First-principles data

With DFT-r2SCAN, we obtain for a Ca-for-Sr substitution (Ca(Sr)) in Sn₄Cu₃PdSr₂ [C222, orthorhombic] (1/6 substitution) a lattice constant a of 6.437 Å, a length of lattice vector b of 6.466 Å, a lattice parameter c of 10.70 Å, an avg. dopant–NN distance (18 neighbors) of 3.541 Å and a relative change in volume per atom of -0.786 %. With DFT-PBEsol, we obtain for Sn substituting for Ga in GaBSb2 [R3m] (14.3% Sn) a lattice constant a of 4.009 Å, a lattice parameter c of 20.18 Å, an avg. dopant–NN distance (4 neighbors) of 2.740 Å and a relative change in volume per atom of 1.800 %. With DFT-r2SCAN, we obtain for a Cu-for-Zn substitution (Cu(Zn)) in ZnIr₂V [P4/mmm, tetragonal] (1/8 substitution) a lattice constant a of 2.818 Å, a lattice parameter c of 6.868 Å, an avg. dopant–NN distance (12 neighbors) of 2.705 Å and a relative change in volume per atom of -0.288 %. With DFT-HSE06, we obtain for TaAgCl₆ [R3̄, rhombohedral] (+1.5% equibiaxial strain in (0001)) a lattice constant a of 6.600 Å, a lattice parameter c of 17.44 Å, a density of 3.796 g/cm3, an average nearest-neighbor distance of 2.411 Å, a shortest bond length from Cl to its first coordination sphere of 2.355 Å and a maximum distance from Cl to its first-shell neighbors of 2.355 Å. With DFT-r2SCAN, we obtain for Pb₅S₂Se₂Te [R3m, rhombohedral] a lattice constant a of 4.361 Å, a lattice parameter c of 53.36 Å, a density of 7.854 g/cm3 and an average nearest-neighbor distance of 3.059 Å. With DFT-r2SCAN, we obtain for Al₃Ni₂Ru₄Ti₂Si [I4mm, tetragonal] (-3% equibiaxial strain in (001)) a lattice constant a of 4.141 Å, a lattice parameter c of 17.64 Å, a density of 7.974 g/cm3, an average nearest-neighbor distance of 2.504 Å, a shortest bond length from Al to its first coordination sphere of 2.484 Å and a maximum distance from Al to its first-shell neighbors of 3.068 Å. In experiments on BiLa2O2 (I4/mmm), a = 4.084 Å (powder). With DFT-r2SCAN, we obtain for BiLa₂O₂ [I4/mmm, tetragonal] a lattice constant a of 4.074 Å, a lattice parameter c of 14.22 Å, a density of 7.301 g/cm3 and an average nearest-neighbor distance of 2.639 Å. In experiments on CaO (Fm-3m), a = 4.797 Å (face-centred cubic). Calculations on rock-salt CaO with LAK yield a lattice constant a of 4.819 Å. Experiment gives HoN (Fm-3m) a = 4.87 Å (powder). Calculations on HoN [Fm-3m] with DFT-r2SCAN yield a lattice constant a of 4.850 Å. As measured, Ag2O (cubic, Pn-3m) has a density of 7.143 g/cm³ (289.8 K). With DFT-r2SCAN, we obtain for Ag₂O [R3̄m, rhombohedral] a lattice constant a of 3.146 Å, a lattice parameter c of 29.96 Å, a density of 8.991 g/cm3, an average nearest-neighbor distance of 2.307 Å, a shortest bond length from O to its first coordination sphere of 2.288 Å and a maximum distance from O to its first-shell neighbors of 2.345 Å. With DFT-HSE06, we obtain for LiKO [Cmce, orthorhombic] a lattice constant a of 8.700 Å, a length of lattice vector b of 6.358 Å, a lattice parameter c of 6.391 Å, a density of 2.331 g/cm3 and an average nearest-neighbor distance of 2.175 Å. Calculations on a Se-for-S substitution (Se(S)) (4-fold site) in Sc₃S₄ [P1̄, triclinic] (1/16 substitution) with DFT-r2SCAN yield a lattice constant a of 3.685 Å, a length of lattice vector b of 6.386 Å, a lattice parameter c of 6.421 Å, an avg. dopant–NN distance (4 neighbors) of 2.655 Å and a relative change in volume per atom of 0.685 %.